{"compound": "BaSr2Y6O12", "space_group": "P-6", "method": "r²SCAN", "calculated band gap [eV]": 3.47}
{"compound": "Zn3InGaO6", "space_group": "R3m", "method": "r²SCAN", "energy above hull (E_hull) [meV atom⁻¹]": 14, "cohesive energy [eV/atom]": 4.22, "crystallographic density D_x [g/cm³]": 6.13}
{"compound": "2H-tungsten diselenide", "space_group": "P63/mmc", "system": "antimony replacing tungsten", "method": "r2SCAN+rVV10 with HSE06 band edges", "no-phonon line energy for electron trapping by the defect in charge state 0 [eV]": 0.98, "lattice reorganization energy λ (e⁻ capture, initial q = 0) [eV]": 0.04, "luminescence peak if a centre of charge 0 captures an electron radiatively [eV]": 0.94, "emission FWHM at 300 K for electron capture in charge state 0 [eV]": 0.11}
{"compound": "CsNa3Li12Ge4O16", "space_group": "I4/m", "method": "r²SCAN", "NN Ge–O separation [Å]": 1.75, "NN Li–O separation [Å]": 1.89, "NN Na–O separation [Å]": 2.54, "NN Cs–O separation [Å]": 2.97}
{"compound": "C26H28CdN4O8", "space_group": "P-1", "method": "r2SCAN+rVV10", "modulus of rigidity [GPa]": 7.7, "E [GPa]": 20.6, "Poisson coefficient": 0.33, "crystallographic density D_x [g/cm³]": 1.69, "bulk modulus [GPa]": 18.6, "universal elastic anisotropy (A_U)": 3.4}
{"compound": "Bi4Si3O12(110) grown on PbSe(110)", "method": "r2SCAN+rVV10", "ideal work of separation [J/m²]": 0.51, "minimum atom–atom distance between film and substrate [Å]": 2.34, "dipole potential step across the interface [eV]": -0.01}
{"compound": "Ca2SnGeSe4", "space_group": "P2/m", "method": "r2SCAN+rVV10", "11 component of the elastic stiffness tensor in Voigt notation [GPa]": 97.5, "12 component of the elastic stiffness tensor in Voigt notation [GPa]": 27.6, "13 component of the elastic stiffness tensor in Voigt notation [GPa]": 41.2, "22 component of the elastic stiffness tensor in Voigt notation [GPa]": 96.7, "23 component of the elastic stiffness tensor in Voigt notation [GPa]": 41.2, "33 component of the elastic stiffness tensor in Voigt notation [GPa]": 91.5}
{"compound": "A15 V3Pt", "space_group": "Pm-3n", "system": "-2% uniaxial strain along [111]", "measured": "unstrained V3Pt (Pm-3n): volume 13.89 Å³/atom (diffraction)", "method": "GGA-PBEsol", "average volume per atom [Å^3/atom]": 13.4}